First-principles data

Task: estimate the the RPA on formation and cohesion (on r2SCAN's orbitals) result for CsCl-type LiAg.
Answer: energy of formation from the elements within the RPA -0.15 eV atom⁻¹ and E_coh (RPA) 2.24 eV atom⁻¹

Experimentally, YGa2 (P6/mmm) has a formation enthalpy of -204.3 kJ/mol (powder, high-temperature direct synthesis calorimetry).
Task: estimate the the RPA on formation and cohesion (on r2SCAN's orbitals) result for YGa2 (P6/mmm).
Answer: energy of formation from the elements within the RPA -0.74 eV atom⁻¹ and E_coh (RPA) 3.98 eV atom⁻¹

Task: estimate the the RPA on formation and cohesion (on r2SCAN's orbitals) result for Ni₂ZrGe (P6₃/mmc) (remark: from hcp Zr).
Answer: energy of formation from the elements within the RPA -0.62 eV atom⁻¹

As measured, MgSb2O6 (P42/mnm) has a formation enthalpy of -1743 kJ/mol (bystromite (tetragonal), powder, 298.15 K, high-temperature oxide melt solution calorimetry).
Q: What does the RPA on formation and cohesion (on r2SCAN's orbitals) give for byströmite (MgSb₂O₆)?
A: The energy of formation from the elements within the RPA is -1.98 eV atom⁻¹ and the E_coh (RPA) is 4.37 eV atom⁻¹.

Q: What does the RPA on formation and cohesion (on r2SCAN's orbitals) give for ZrSeS (P3m1) (remark: from hcp Zr)?
A: The energy of formation from the elements within the RPA is -1.62 eV atom⁻¹.